First-principles data

We ran a Pourbaix diagram (r2SCAN, with tabulated energies of ions and oxides) on Ta5Zn18 (space group P4/mmm) (pH: 14) and found that its Pourbaix decomposition energy at pH 14 and 0 V is 1.63 eV atom⁻¹, its fraction of non-O, non-H atoms dissolved or released as gas at pH 14 and 0 V is 100 % and its V(O-containing solid products)/V(parent) at pH 14, E = 0 V is 0.0.